Simulation summary

Compound  Space group  Theory  Result  observed
Pt₆InSn  P4/mmm, tetragonal  r2SCAN  energy above the hull (EAH) 0.0 meV atom⁻¹; cohesive energy E_c 5.39 eV/atom; density of states at the Fermi level 0.53 per eV per atom; bare Sommerfeld coefficient 10.08 mJ/(mol K²); density 17.97 g/cm^3; ΔH_f (incl. SOC) -0.392 eV/atom  -
Ba₂AlGe₃  Fmmm, orthorhombic  r2SCAN  energy above the hull (EAH) 73 meV atom⁻¹; cohesive energy E_c 3.76 eV/atom; density of states at the Fermi level 0.48 per eV per atom; bare Sommerfeld coefficient 6.84 mJ/(mol K²); density 5.11 g/cm^3  -
ScMn₃C  Pm-3m, cubic  r2SCAN  energy above the hull (EAH) 160 meV atom⁻¹; cohesive energy E_c 4.36 eV/atom; density of states at the Fermi level 0.48 per eV per atom; bare Sommerfeld coefficient 5.70 mJ/(mol K²); density 5.59 g/cm^3  -
ZrIrGa₅  P4/mmm, tetragonal  r2SCAN  energy above the hull (EAH) 5 meV atom⁻¹; cohesive energy E_c 4.37 eV/atom; density of states at the Fermi level 0.34 per eV per atom; bare Sommerfeld coefficient 5.67 mJ/(mol K²); density 8.82 g/cm^3; ΔH_f (incl. SOC) -0.510 eV/atom  -
MgIr₂  C2/m, monoclinic  r2SCAN  energy above the hull (EAH) 96 meV atom⁻¹; cohesive energy E_c 5.56 eV/atom; density of states at the Fermi level 0.82 per eV per atom; bare Sommerfeld coefficient 5.82 mJ/(mol K²); density 15.25 g/cm^3; ΔH_f (incl. SOC) -0.238 eV/atom  -
ZrCoRhAl  F-43m, cubic  r2SCAN  energy above the hull (EAH) 0.0 meV atom⁻¹; cohesive energy E_c 5.64 eV/atom; density of states at the Fermi level 0.31 per eV per atom; bare Sommerfeld coefficient 2.92 mJ/(mol K²); density 7.78 g/cm^3  -
CoRh2Se2  Ibam  r2SCAN  energy above the hull (EAH) 153 meV atom⁻¹; cohesive energy E_c 4.33 eV/atom; density of states at the Fermi level 0.44 per eV per atom; bare Sommerfeld coefficient 5.20 mJ/(mol K²); density 9.36 g/cm^3  -
Rb2Np2S5  Cmce  r²SCAN+rVV10  energy above the hull (EAH) 38 meV atom⁻¹; cohesive energy E_c 4.73 eV/atom; density of states at the Fermi level 0.04 per eV per atom; bare Sommerfeld coefficient 0.72 mJ/(mol K²); density 5.78 g/cm^3; ΔH_f (incl. SOC) -1.733 eV/atom  -
ScPdSn2  P4/mmm  r2SCAN  energy above the hull (EAH) 121 meV atom⁻¹; cohesive energy E_c 4.20 eV/atom; density of states at the Fermi level 0.47 per eV per atom; bare Sommerfeld coefficient 4.44 mJ/(mol K²); density 8.00 g/cm^3; ΔH_f (incl. SOC) -0.534 eV/atom  -
Cu₂AsSe₄  P-42m, tetragonal  r2SCAN  energy above the hull (EAH) 59 meV atom⁻¹; cohesive energy E_c 3.07 eV/atom; density of states at the Fermi level 0.76 per eV per atom; bare Sommerfeld coefficient 12.53 mJ/(mol K²); density 5.42 g/cm^3  -
PdSnBi  F-43m, cubic  r²SCAN+rVV10  energy above the hull (EAH) 125 meV atom⁻¹; cohesive energy E_c 3.72 eV/atom; density of states at the Fermi level 0.63 per eV per atom; bare Sommerfeld coefficient 4.44 mJ/(mol K²); density 9.87 g/cm^3; ΔH_f (incl. SOC) -0.201 eV/atom  -
Y₄RuBi  C2/c, monoclinic  r2SCAN  energy above the hull (EAH) 50 meV atom⁻¹; cohesive energy E_c 4.72 eV/atom; density of states at the Fermi level 0.77 per eV per atom; bare Sommerfeld coefficient 10.86 mJ/(mol K²); density 6.42 g/cm^3; ΔH_f (incl. SOC) -0.527 eV/atom  -
Ba2Au2SbAs  P-6m2  r²SCAN+rVV10  energy above the hull (EAH) 14 meV atom⁻¹; cohesive energy E_c 4.05 eV/atom; density of states at the Fermi level 0.06 per eV per atom; bare Sommerfeld coefficient 0.78 mJ/(mol K²); density 8.30 g/cm^3; ΔH_f (incl. SOC) -1.058 eV/atom  -
HfTi2Bi  P4/mmm  r2SCAN  energy above the hull (EAH) 49 meV atom⁻¹; cohesive energy E_c 4.64 eV/atom; density of states at the Fermi level 0.82 per eV per atom; bare Sommerfeld coefficient 7.72 mJ/(mol K²); density 9.91 g/cm^3; ΔH_f (incl. SOC) -0.112 eV/atom  -
lanthanum aluminum germanide (LaAlGe)  P-6m2, hexagonal  r2SCAN  energy above the hull (EAH) 15 meV atom⁻¹; cohesive energy E_c 4.59 eV/atom; density of states at the Fermi level 0.20 per eV per atom; bare Sommerfeld coefficient 1.44 mJ/(mol K²); density 5.58 g/cm^3  LaAlGe (I41md): Sommerfeld coefficient 0.93 mJ/(mol K²) (below 10 K, from the heat capacity, on a single crystal)
Mn₄Fe₂Ga₃  P-3m1, trigonal  r2SCAN  energy above the hull (EAH) 52 meV atom⁻¹; cohesive energy E_c 3.55 eV/atom; density of states at the Fermi level 0.57 per eV per atom; bare Sommerfeld coefficient 12.06 mJ/(mol K²); density 7.34 g/cm^3  -